Computed values

| Compound | Space group | System | Theory | Remark | Result | measured |
|---|---|---|---|---|---|---|
| TiMoAl4 | I-4m2 | neutral Mo vacancy, 48-atom cell, from the pure elements | DFT (LDA) | doubtful: it includes the strain energy of another functional's geometry | energy of formation 0.42 eV | - |
| orthorhombic LaY₄Te₆ | Cmcm, orthorhombic | - | r²SCAN+rVV10 | - | plasma frequency 2.76 eV; rms band velocity at the Fermi level 4.89 ×10⁵ m/s; ρ0λ product 33.6 ×10⁻¹⁶ Ω m²; lowest Drude plasma frequency 1.13 eV; largest principal plasma frequency 3.41 eV; ρλ product along the best axis 23.2 ×10⁻¹⁶ Ω m² | - |
| Nb9Te8 | P1 | - | DFT (r2SCAN) | - | density of states at the Fermi energy including spin-orbit interaction 0.50 per eV per atom | - |
| monoclinic Sr₂BiInO₆ | P2₁/c, monoclinic | - | DFT (r2SCAN) | - | electron DOS effective mass 0.53 m_0; conduction-band effective DOS at 300 K 9.7e+18 cm^-3; energy of the next conduction band above the lowest one 1.81 eV; mh 2.8 m_0; hole density-of-states effective mass 4.3 m_0; effective valence band density of states (300 K) 2.3e+20 cm^-3 | - |
| 2H-NbS2 | P63/mmc | - | r²SCAN+rVV10 | doubtful: it includes the strain energy of another functional's geometry | relative energy vs. the R3m polymorph -2.88 meV/atom | - |
| tetragonal YSc₂Al₃ | P4/mmm, tetragonal | - | DFT (r2SCAN) | - | volume 20.5 Å³ per atom | - |
| hexagonal NbNiZn | P6₃/mmc, hexagonal | - | DFT (r2SCAN) | - | worst-axis resistivity scaling figure of merit ρ0 × λ 25.4 ×10⁻¹⁶ Ω m² | - |
| δ-Ni₂Si (100)/orthorhombic BaH₂ (011) junction | - | - | r²SCAN+rVV10 | - | shortest film–substrate distance 1.49 Å; potential step due to the interface dipole 2.14 eV | - |
| monoclinic TlGaI₄ | P2₁/c, monoclinic | - | r²SCAN+rVV10 | - | electron DOS effective mass 2.7 m_0; conduction-band effective DOS at 300 K 1.1e+20 cm^-3; energy of the next conduction band above the lowest one 0.05 eV; mh 2.9 m_0; hole density-of-states effective mass 3.9 m_0; effective valence band density of states (300 K) 1.9e+20 cm^-3 | - |
| tetragonal Ba₂MnTaO₆ | I4/mmm, tetragonal | at 300 K | r²SCAN+U | - | median mean free path (MFP) of heat-conducting phonons 28 nm; median group velocity of heat-carrying phonons 3.0 km s⁻¹; median phonon lifetime (heat-carrying modes) 10 ps | - |
| hexagonal V₄IrGaC₂ | P6̄m2, hexagonal | - | DFT (r2SCAN) | - | elastic stiffness constant C11 444 GPa; elastic stiffness constant C12 124 GPa; elastic stiffness constant C13 139 GPa; elastic stiffness constant C33 439 GPa; elastic stiffness constant C44 154 GPa | - |
| Ni2AuCd | P4/mmm | - | OFR2 | doubtful: the average over energy may be far from the value at the Fermi level itself, and can even change the other way | average DOS within approximately ±0.2 eV of the Fermi level 0.950 states/eV per atom | - |
| trigonal Co₃NiCu₄ | P3m1, trigonal | Mn-for-Co substitution (MnCo) (site 1 of 3), 8.33% Mn | DFT (r2SCAN) | - | unit-cell parameter a 2.486 Å; length of lattice vector c 16.78 Å; mean dopant–neighbour distance over the 12 closest atoms 2.511 Å; change in average atomic volume 0.436 % | - |
| Ba4CaInAl5 | P-6m2 | Si substituting for Al (4-fold site), 1 in 20 | hybrid DFT (HSE06) | - | average DOS within approximately ±0.4 eV of the Fermi level 0.458 states/eV per atom | - |
| HfSiTe | P4/nmm | - | hybrid DFT (HSE06) | - | calculated fundamental gap including spin–orbit effects 0.00 eV | - |
| HgF | I4/mmm | - | MN12-L | - | calculated smallest valence-to-conduction band gap at the same k-point 2.798 eV | - |
| Pd8Ge2Bi | C2/m | - | SevenNet-0 (machine-learned potential) | - | incompressibility 100 GPa | - |
| rhombohedral In₂Al₃BiSb₄ | R3m, rhombohedral | wavelength: 980, thickness: 1000, diameter: 20, bias: 1, gap: HSE06, bands: hse06 | a photodiode's simulation (drift-diffusion, with HSE06's gap and carriers and r²SCAN's spectrum) | - | photodiode 3 dB bandwidth 44.01 GHz; QE at 980 nm 85 %; bandwidth-efficiency product (BEP) 37.23 GHz; photocurrent density at saturation 3795.0 A/cm² | - |
| rhombohedral BiScTe₃ | R3m, rhombohedral | - | r²SCAN + SOC | The undoped crystal's own electrons and holes change the coefficient by 10 μV/K or more up to 10¹⁹ per cm³ at 300 K, up to 10¹⁹ at 600 K and up to 10²⁰ at 900 K, and the second set's often at heavier doping and lower temperature too. Those values hang on the gap, and on giving electrons and holes the same relaxation time. r2SCAN usually makes a gap too narrow. HSE06 gives these bands a gap of 0.02 eV | undoped a-axis Seebeck coefficient at 900 K 11 uV/K; Sc (undoped, 300 K) 109 uV/K; Sc (undoped, 600 K) 147 uV/K; Sc (undoped, 900 K) 154 uV/K | - |
| hexagonal Rb₂BO₃ | P6₃/mmc, hexagonal | - | DFT (r2SCAN) | - | electron DOS effective mass 7.4 m_0; conduction-band effective DOS at 300 K 5e+20 cm^-3; gap to the next-higher conduction band in the same spin channel 0.00 eV; mh 9.0 m_0; hole density-of-states effective mass 11 m_0; effective valence band density of states (300 K) 9.6e+20 cm^-3 | - |
| Cd3BeTe4 | I-42m | holes | r²SCAN + SOC | - | Seebeck coefficient S at T = 300 K and doping concentration 1e+18 cm⁻³ 446 uV/K; Seebeck coefficient S at T = 300 K and doping concentration 1e+19 cm⁻³ 263 uV/K; Seebeck coefficient S at T = 300 K and doping concentration 1e+20 cm⁻³ 113 uV/K; Seebeck coefficient S at T = 300 K and doping concentration 1e+21 cm⁻³ 32 uV/K | - |
| HfTaCAs | P-6m2 | - | DFT (r2SCAN) | - | hyperbolic bandwidth 0.00 eV; ⟨ε2^inter⟩ (800–2500 nm) 40 | - |
| triclinic C₆H₂O₂N₂Cl₂ | P1̄, triclinic | - | r²SCAN+rVV10 | - | hole effective mass at 17° from [111] 4.1 m_0; hole effective mass at 13° from [101̄] 6.9 m_0; hole effective mass at 18° from [011̄] 18 m_0 | - |
| orthorhombic TlCu₂O₂ | Imma, orthorhombic | - | r²SCAN+U | - | volume 15.1 Å³ per atom | volume = 14.99 Å³/atom (diffraction) |
| Mg4Al | Immm | - | DFT-PBEsol | - | average DOS within approximately ±0.2 eV of the Fermi level 0.403 states/eV per atom; Voigt–Reuss–Hill shear modulus 24.53 GPa; VRH Young's modulus 61.95 GPa; Poisson's ratio (Voigt–Reuss–Hill average) 0.263; longitudinal wave velocity of the polycrystalline aggregate 6.243 km s⁻¹; transverse acoustic velocity vT in polycrystalline form 3.543 km s⁻¹ | - |
| rhombohedral Cd₄ZnS₂Te₃ | R3m, rhombohedral | - | DFT (r2SCAN) | - | electron band mass 0.11 m_0 | - |
| Mn2O(PO4) | Pnma | - | r²SCAN+U | - | elastic stiffness constant C44 65.9 GPa; elastic stiffness constant C55 39.5 GPa; elastic stiffness constant C66 34.5 GPa | - |
| monoclinic TiPdCu₂Zn | P2₁/m, monoclinic | - | DFT (r2SCAN) | - | saturation magnetisation μ_0M_s 0.045 T; spin polarisation at the Fermi level 40 % | - |
| orthorhombic Sr₂MgPd₂ | Fdd2, orthorhombic | - | DFT (r2SCAN) | - | DOS at the Fermi level 0.39 per eV per atom | - |
| monoclinic SrAu₄Zn | C2/m, monoclinic | - | DFT (r2SCAN) | - | plasma frequency 4.29 eV; rms band velocity at the Fermi level 6.72 ×10⁵ m/s; ρ0λ product 19.2 ×10⁻¹⁶ Ω m²; lowest Drude plasma frequency 4.02 eV; largest principal plasma frequency 4.63 eV; ρλ product along the best axis 17.0 ×10⁻¹⁶ Ω m² | - |
| orthorhombic Sr₂Mn₂O₄Se | Pnma, orthorhombic | at 300 K | DFT (r2SCAN) | - | cubic force at classical thermal amplitudes (% of harmonic) 17; percentage share of four-phonon interactions in the scattering of heat-conducting phonons 7; percentage contribution of tunneling to thermal conductivity 9 | - |
| monoclinic KTi₂SbO₆ | C2/c, monoclinic | - | DFT (r2SCAN) | - | K-site Vzz 1.43 ×10²¹ V/m²; K-site field-gradient asymmetry parameter 0.12; unsigned quadrupole coupling constant (QCC) of K 2.09 MHz; frequency of the uppermost K NQR line 1.05 MHz; Ti-site Vzz -3.84 ×10²¹ V/m²; Ti-site field-gradient asymmetry parameter 0.57 | - |